r²SCAN+U+rVV10 run on Mn3I7Br (space group #156) finished: hull distance = 96 meV/atom, N(E_F) = 0.78 per eV per atom, bare Sommerfeld coefficient = 20.1 mJ/(mol K²), ρ = 5.13 g cm⁻³, ΔH_f (incl. SOC) = -0.657 eV/atom
DFT (r2SCAN) run on Co8La3CaP8 (space group #123) finished: hull distance = 0.0 meV/atom, cohesive energy per atom = 4.91 eV/atom, N(E_F) = 0.53 per eV per atom, bare Sommerfeld coefficient = 24.8 mJ/(mol K²), ρ = 6.31 g cm⁻³
DFT (r2SCAN) run on Ba3HoPu2O9 (space group P-3m1) finished: hull distance = 16 meV/atom, N(E_F) = 0.74 per eV per atom, bare Sommerfeld coefficient = 26.4 mJ/(mol K²), ρ = 8.09 g cm⁻³, total magnetic moment without the 4f contribution = 0.00 μB per formula unit
DFT (r2SCAN) run on Al2ZnCa2 (space group #71) finished: hull distance = 60 meV/atom, cohesive energy per atom = 2.83 eV/atom, N(E_F) = 0.44 per eV per atom, bare Sommerfeld coefficient = 5.15 mJ/(mol K²), ρ = 2.78 g cm⁻³
DFT (r2SCAN) run on Ni12CuGa3 (space group P4/mmm) finished: hull distance = 20 meV/atom, cohesive energy per atom = 4.45 eV/atom, N(E_F) = 0.64 per eV per atom, bare Sommerfeld coefficient = 24.0 mJ/(mol K²), ρ = 9.23 g cm⁻³
DFT (r2SCAN) run on Sc8CN3 (space group #166) finished: hull distance = 25 meV/atom, cohesive energy per atom = 5.74 eV/atom, N(E_F) = 0.59 per eV per atom, bare Sommerfeld coefficient = 16.6 mJ/(mol K²), ρ = 3.50 g cm⁻³
DFT (r2SCAN) run on Mn5Nb4Sc (space group #123) finished: hull distance = 104 meV/atom, cohesive energy per atom = 4.54 eV/atom, N(E_F) = 0.66 per eV per atom, bare Sommerfeld coefficient = 15.6 mJ/(mol K²), ρ = 7.43 g cm⁻³
DFT (r2SCAN) run on Al3BaGe2 (space group #12) finished: hull distance = 101 meV/atom, cohesive energy per atom = 3.74 eV/atom, N(E_F) = 0.17 per eV per atom, bare Sommerfeld coefficient = 2.46 mJ/(mol K²), ρ = 4.29 g cm⁻³
DFT (r2SCAN) run on Ca2FePt4Ge3 (space group P-4m2) finished: hull distance = 32 meV/atom, cohesive energy per atom = 5.08 eV/atom, N(E_F) = 0.58 per eV per atom, bare Sommerfeld coefficient = 13.6 mJ/(mol K²), ρ = 10.26 g cm⁻³, ΔH_f (incl. SOC) = -0.748 eV/atom
DFT (r2SCAN) run on Cu6Pd12Cr (space group #148) finished: hull distance = 27 meV/atom, cohesive energy per atom = 4.09 eV/atom, N(E_F) = 1.03 per eV per atom, bare Sommerfeld coefficient = 46.0 mJ/(mol K²), ρ = 10.75 g cm⁻³
DFT (r2SCAN) run on TlZnEr (space group #194) (remark: 4f levels left out) finished: hull distance = 60 meV/atom, N(E_F) = 0.48 per eV per atom, bare Sommerfeld coefficient = 3.39 mJ/(mol K²), ρ = 10.9 g cm⁻³, ΔH_f (incl. SOC) = -0.396 eV/atom
DFT (r2SCAN) run on Cd3Lu (space group #63) finished: hull distance = 0.0 meV/atom, cohesive energy per atom = 2.14 eV/atom, N(E_F) = 0.38 per eV per atom, bare Sommerfeld coefficient = 3.56 mJ/(mol K²), ρ = 9.47 g cm⁻³
DFT (r2SCAN) run on Cu2Pd6Cr (space group #12) finished: hull distance = 24 meV/atom, cohesive energy per atom = 4.09 eV/atom, N(E_F) = 0.89 per eV per atom, bare Sommerfeld coefficient = 18.99 mJ/(mol K²), ρ = 10.68 g cm⁻³
DFT (r2SCAN) run on Ta4N5 (space group I4/m) finished: hull distance = 52 meV/atom, cohesive energy per atom = 7.47 eV/atom, N(E_F) = 0.16 per eV per atom, bare Sommerfeld coefficient = 3.42 mJ/(mol K²), ρ = 13.12 g cm⁻³, ΔH_f (incl. SOC) = -1.260 eV/atom
DFT (r2SCAN) run on Zn3PtPd2Mg3 (space group #189) finished: hull distance = 101 meV/atom, cohesive energy per atom = 3.10 eV/atom, N(E_F) = 0.35 per eV per atom, bare Sommerfeld coefficient = 7.38 mJ/(mol K²), ρ = 8.04 g cm⁻³, ΔH_f (incl. SOC) = -0.489 eV/atom
r²SCAN+rVV10 run on RuSb2Te (space group Immm) finished: hull distance = 55 meV/atom, cohesive energy per atom = 3.95 eV/atom, N(E_F) = 0.06 per eV per atom, bare Sommerfeld coefficient = 0.56 mJ/(mol K²), ρ = 7.78 g cm⁻³, ΔH_f (incl. SOC) = -0.247 eV/atom
DFT (r2SCAN) run on Rh3ZrSc2 (space group #123) finished: hull distance = 25 meV/atom, cohesive energy per atom = 5.99 eV/atom, N(E_F) = 0.64 per eV per atom, bare Sommerfeld coefficient = 9.12 mJ/(mol K²), ρ = 7.97 g cm⁻³
DFT (r2SCAN) run on BaLaCu2O5 (space group P4/mmm) finished: hull distance = 20 meV/atom, cohesive energy per atom = 5.19 eV/atom, N(E_F) = 0.06 per eV per atom, bare Sommerfeld coefficient = 1.35 mJ/(mol K²), ρ = 6.77 g cm⁻³
DFT (r2SCAN) run on NdTiGe (space group P4/nmm) finished: hull distance = 8 meV/atom, N(E_F) = 0.73 per eV per atom, bare Sommerfeld coefficient = 5.16 mJ/(mol K²), ρ = 6.46 g cm⁻³, total magnetic moment without the 4f contribution = 1.64 μB per formula unit
DFT (r2SCAN) run on AlMnNb6 (space group #200) finished: hull distance = 0.0 meV/atom, cohesive energy per atom = 5.82 eV/atom, N(E_F) = 0.65 per eV per atom, bare Sommerfeld coefficient = 12.24 mJ/(mol K²), ρ = 7.69 g cm⁻³
DFT (r2SCAN) run on NiHf2As (space group #11) finished: hull distance = 0.0 meV/atom, cohesive energy per atom = 5.92 eV/atom, N(E_F) = 0.54 per eV per atom, bare Sommerfeld coefficient = 5.08 mJ/(mol K²), ρ = 11.95 g cm⁻³, ΔH_f (incl. SOC) = -0.861 eV/atom
DFT (r2SCAN) run on Ru2Th (space group #227) finished: hull distance = 59 meV/atom, cohesive energy per atom = 6.48 eV/atom, N(E_F) = 1.06 per eV per atom, bare Sommerfeld coefficient = 7.50 mJ/(mol K²), ρ = 12.94 g cm⁻³, ΔH_f (incl. SOC) = -0.317 eV/atom; vs experiment: formation enthalpy -0.299 eV per atom (by direct synthesis calorimetry)
DFT (r2SCAN) run on FeMn2 (space group #8) finished: hull distance = 51 meV/atom, cohesive energy per atom = 3.66 eV/atom, N(E_F) = 0.55 per eV per atom, bare Sommerfeld coefficient = 3.87 mJ/(mol K²), ρ = 7.08 g cm⁻³
DFT (r2SCAN) run on Al3CuCa3Ge2 (space group #189) finished: hull distance = 7 meV/atom, cohesive energy per atom = 3.72 eV/atom, N(E_F) = 0.19 per eV per atom, bare Sommerfeld coefficient = 4.05 mJ/(mol K²), ρ = 3.74 g cm⁻³
DFT (r2SCAN) run on ZrCoNiSn (space group F-43m) finished: hull distance = 165 meV/atom, cohesive energy per atom = 4.98 eV/atom, N(E_F) = 0.41 per eV per atom, bare Sommerfeld coefficient = 3.88 mJ/(mol K²), ρ = 8.75 g cm⁻³, ΔH_f (incl. SOC) = -0.400 eV/atom
DFT (r2SCAN) run on BeSr2P2 (space group #36) finished: hull distance = 41 meV/atom, cohesive energy per atom = 3.90 eV/atom, N(E_F) = 0.03 per eV per atom, bare Sommerfeld coefficient = 0.40 mJ/(mol K²), ρ = 3.30 g cm⁻³
DFT (r2SCAN) run on Mg6YLa (space group #187) finished: hull distance = 40 meV/atom, cohesive energy per atom = 2.37 eV/atom, N(E_F) = 0.85 per eV per atom, bare Sommerfeld coefficient = 16.00 mJ/(mol K²), ρ = 2.96 g cm⁻³
DFT (r2SCAN) run on Au3Mg2 (space group #139) finished: hull distance = 0.0 meV/atom, cohesive energy per atom = 3.27 eV/atom, N(E_F) = 0.25 per eV per atom, bare Sommerfeld coefficient = 2.90 mJ/(mol K²), ρ = 12.14 g cm⁻³, ΔH_f (incl. SOC) = -0.537 eV/atom
DFT (r2SCAN) run on ZrRh (space group Cmcm) finished: hull distance = 20 meV/atom, cohesive energy per atom = 6.42 eV/atom, N(E_F) = 0.70 per eV per atom, bare Sommerfeld coefficient = 3.28 mJ/(mol K²), ρ = 8.95 g cm⁻³
DFT (r2SCAN) run on Nb5TiC4 (space group #12) finished: hull distance = 46 meV/atom, cohesive energy per atom = 7.39 eV/atom, N(E_F) = 0.38 per eV per atom, bare Sommerfeld coefficient = 9.0 mJ/(mol K²), ρ = 7.24 g cm⁻³
DFT (r2SCAN) run on BiHf2P (space group #160) finished: hull distance = 50 meV/atom, cohesive energy per atom = 5.46 eV/atom, N(E_F) = 0.09 per eV per atom, bare Sommerfeld coefficient = 0.84 mJ/(mol K²), ρ = 11.64 g cm⁻³, ΔH_f (incl. SOC) = -0.854 eV/atom
DFT (r2SCAN) run on AlFeNb6 (space group #200) finished: hull distance = 27 meV/atom, cohesive energy per atom = 5.97 eV/atom, N(E_F) = 0.76 per eV per atom, bare Sommerfeld coefficient = 14.40 mJ/(mol K²), ρ = 7.83 g cm⁻³